{"formula": "GaAl14Si", "sg": "No. 38", "xc": "r2SCAN", "interband ε2 (3 eV)": 6.2, "interband ε2 (5 eV)": 1.3}
{"formula": "gadolinium pyrosilicate", "sg": "No. 92", "xc": "r2SCAN", "nearest neighbours (Si–O) [Å]": 1.62, "nearest neighbours (Gd–O) [Å]": 2.23}
{"formula": "aluminum phosphate", "sg": "No. 82", "xc": "r2SCAN", "volume [Å³/atom]": 15.4, "experimental value": "volume = 12.94 Å³/atom (diffraction)"}
{"formula": "SrCl2·H2O", "sg": "No. 62", "xc": "r2SCAN", "volume [Å³/atom]": 16.7}